DFT results

| crystal | space group | case | functional | remark | result | lab value |
|---|---|---|---|---|---|---|
| PuCu2AgCl8 | P-1 | - | r2SCAN+U+rVV10 | - | nearest neighbours (Cu–Cl) 2.25 Å; nearest neighbours (Pu–Cl) 2.58 Å; nearest neighbours (Ag–Cl) 2.61 Å | - |
| 2H-vanadium diselenide | - | - | BEEF-vdW | - | net moment 0.33 μB per atom | - |
| K2CdPb | Cmcm | electrons | HSE06 + spin-orbit coupling | - | Seebeck coefficient at 900 K (doping 1e+18 per cm³) -108 μV/K; Seebeck coefficient at 900 K (doping 1e+19 per cm³) -145 μV/K; Seebeck coefficient at 900 K (doping 1e+20 per cm³) -230 μV/K; Seebeck coefficient at 900 K (doping 1e+21 per cm³) -90 μV/K | - |
| Pt2TiGe | I4/mmm | - | r²SCAN | - | net moment 0.00 μB per atom | - |
| FeCo3O8 | Cc | - | r2SCAN+U | - | shear modulus 69.4 GPa; Young's modulus 177 GPa; Poisson ratio 0.28; density 5.09 g/cm³; hydrostatic bulk modulus 127 GPa; universal anisotropy index 0.54 | - |
| TiScSbO6 | P-31c | Sb-on-Ti antisite, under the most favorable growth conditions for the defect | r2SCAN with HSE06 band edges | further charges may be stable | formation energy with Fermi level at valence band top (charge +1) -3.17 eV; formation energy with Fermi level at valence band top (charge -1) 5.50 eV | - |
| Zr2TaS6 | P-3m1 | lattice fixed to that of TaZr2Se6 | r2SCAN+rVV10 | - | density of states within about 0.2 eV of the Fermi level 0.317 states/eV per atom | - |
| GaHg2CuTe4 | I-4 | - | r2SCAN+rVV10 | - | electrons per atom (filled shells, Ga 4p) 1.9; electrons per atom (filled shells, Te 5s) 1.8; band centre from the valence band top (filled shells, Te 5s) -11.63 eV; electrons per atom (filled shells, Te 5p) 4.6; band centre from the valence band top (filled shells, Te 5p) -2.98 eV | - |
| Pm-3m TiIr3(100) on Fm-3m VN(100) | - | - | r2SCAN+rVV10 | - | work of separation 3.34 J/m²; shortest distance across 2.07 Å; contact potential 1.30 eV | - |
| BeCu | Pm-3m | neutral Cu vacancy, Cu-rich conditions | r²SCAN | - | unrelaxed formation energy 1.47 eV; change of net moment 0.0 μB | - |
| ZnGeP2(110) [I-42d]/AlP(110) [F-43m] interface | - | - | r2SCAN+rVV10 with HSE06 band edges | not checked against measurements | valence offset (film less substrate) 0.73 eV; conduction offset (film less substrate) 0.34 eV | - |
| monoclinic hafnia | P2_1/c | Mg at the Hf position, under the most favorable growth conditions for the defect | r2SCAN with HSE06 band edges | further charges may be stable | formation energy with Fermi level in mid gap 0.05 eV | - |
| germanium diphosphide | Pbam | calculated at 300 K | r2SCAN+rVV10 | - | lattice thermal conductivity 22 W/(m K); isotopically pure lattice thermal conductivity 25 W/(m K); lattice thermal conductivity in 100 nm grains 11 W/(m K); lattice thermal diffusivity 13 mm²/s; isochoric heat capacity 1.69 MJ/(m³ K); heat capacity weighted anharmonic linewidth percent of frequency 0.33 | - |
| NbCu2KSe4 | Ama2 | N at the Se position, site multiplicity 4, Wyckoff letter b, coordinates 0.25, 0.5, 0.5 | r2SCAN+rVV10 with HSE06 band edges | - | transition level above valence band (+1/0) 0.23 eV; transition level below conduction band (+1/0) 1.99 eV; transition level above valence band (0/-1) 0.72 eV; transition level below conduction band (0/-1) 1.49 eV | - |
| Rb3PaU2Se6 | C2/m | - | r2SCAN+rVV10 | - | states at Fermi level with spin-orbit coupling 0.43 per eV per atom | - |
| Al3RhHf2 | P6_3/mmc | - | r²SCAN | - | shear modulus 95.1 GPa; Young's modulus 236 GPa; Poisson ratio 0.24; density 8.98 g/cm³; hydrostatic bulk modulus 150 GPa; universal anisotropy index 0.06 | - |
| CuAuLa2 | Pmn2_1 | (1 1 0)-oriented surface, film thickness 7.9 Å | r²SCAN | - | surface energy 0.97 J/m² | - |
| Co76Zr11B13 glass (at.%) | - | - | r²SCAN | a learned potential made the glass | density 8.24 g/cm³ | - |
| C7H8Cl2O4 | C2 | under an applied pressure of 2 GPa | MACE-MPA-0+D3(BJ) (machine-learned potential) | - | volume 10.7 Å³ per atom | C7H8Cl2O4 (C2) at ambient pressure: volume = 11.42 Å³/atom (100 K, diffraction) |
| Sr3Sc2Bi4 | C2/m | - | r2SCAN and r2SCAN+rVV10 | - | highest polar longitudinal frequency 243 cm-1 | - |
| SnHfSe2Te2 | P3m1 | - | rVV10 | - | volume 29.7 Å³ per atom | - |
| PtSiS | Pca2_1 | (1 0 0)-oriented surface, film thickness 8.6 Å | HSE | doubtful | calculated smallest direct gap 0.667 eV | - |
| CuNiRuNb | Pmmm | - | HSE | - | lowest optical phonon at the zone centre (negative if imaginary) 153.1 cm⁻¹ | - |
| LaPdAuZn | R3m | - | r²SCAN | - | permittivity at 633 nm (ε1) -8.1; permittivity at 633 nm (ε2) 11 | - |